According to DFT-HSE06, an In dopant on a Cd site (In$_\text{Cd}$) in AgCd$_2$GaS$_4$ (No. 121) has a (+/0) level relative to the valence band maximum of 2.07 eV and a (+/0) level's depth below the conduction band minimum of 0.03 eV. According to DFT-r2SCAN, SrIrGe$_2$ (No. 63) has an electronic DOS at the Fermi energy of 0.40 per eV per atom. According to PBE0, hexagonal NiBaO3 (P6_3mc) has a calculated largest energy gap near the Fermi level of 3.896 eV and a calculated gap between the highest occupied and lowest unoccupied levels of 3.896 eV. At the DFT-r2SCAN level, V$_6$IrPd (No. 200) shows a compression modulus of 234 GPa. At the DFT-HSE06 level, BaBiVO$_5$ (No. 2) shows an ε$_{inf}$ of 3.80, a refraction index of 1.95, an optical anisotropy Δn of 0.188, a sub-bandgap reflectance of 0.104 and an electronic part of the polarisability (α$_{el}$) of 15.9 Å³ per formula unit. At the DFT-r2SCAN level, ZnMnO$_2$ (No. 122) shows a largest atomic magnetic moment of 3.90 μB, a magnetisation μ$_{0M}$ of 0.00 T and a magnetic energy difference ΔE = E$_{other}$ − E$_{FM}$ (lowest-energy other order) of -151 meV per magnetic atom. According to r²SCAN+rVV10 with HSE06 band edges, CuAu(101)/rhombohedral perovskite-structured LaAlO$_3$(10−10) has a Schottky barrier height for electrons of 2.33 eV. At the r²SCAN+rVV10 level, the (100) face of Sr$_2$YGaTe$_5$ (No. 36) (terminated by Sr$_2$YGaTe$_5$ over Sr$_2$YGaTe$_5$) shows a vertical relaxation of surface strontium (negative towards the centre of the slab) of -0.27 Å, a vertical relaxation of surface yttrium (negative towards the centre of the slab) of -0.38 Å and a vertical relaxation of surface gallium (negative towards the centre of the slab) of -0.48 Å. At the DFT-r2SCAN level, BaInIrO$_6$ (No. 149) shows a magnetization M of 0.00 Bohr magnetons per atom. At the r²SCAN+rVV10 level, RbNpS$_2$ (No. 194) shows a formation energy per atom of -1.92 eV atom⁻¹. At the r²SCAN+rVV10 level, wurtz-stannite Cu$_2$CdSiSe$_4$(010) covered by cubic Ca(111) shows a closest atomic contact across the interface of 2.76 Å and an interface dipole potential step ΔV of -1.35 eV. At the r²SCAN+U level, BaCoF$_4$ (No. 9) shows a bandgap pressure coefficient α$_P$ of -17.3 meV/GPa, a calculated band-gap deformation potential dE_g/d ln V of 0.98 eV, a calculated direct-gap volume deformation potential a$_V$ of 0.99 eV, a log-log slope of magnetic moment versus volume of 0.02 and a modulus of hydrostatic compression of 56.9 GPa. At the r²SCAN+U level, monoclinic Ga1 O6 Sr2 W1 (P21/c) shows a magnetisation μ$_{0M}$ of 0.096 T. At the DFT-r2SCAN level, Zr5Pb3Si (P63/mcm) shows a distance between the nearest zirconium and silicon atoms of 2.68 Å, a shortest Zr–Zr distance of 2.97 Å and a distance between the nearest zirconium and lead atoms of 3.04 Å. When unstrained AuSn (P63/mmc) is measured, the volume is 22.35 Å³/atom (diffraction). At the PET-OMat-S (machine-learned potential) level, delta-AuSn (+1% [11-20] uniaxial strain) shows a volume per atom of 23.9 Å3/atom. According to DFT-r2SCAN, Ti$_2$Fe$_2$Rh$_2$InGa (No. 115) has a perceptual lightness L* of 76, an a* coordinate in CIELAB color space of -2, a colour coordinate b* of -4 and a CIELAB chroma C* of 4.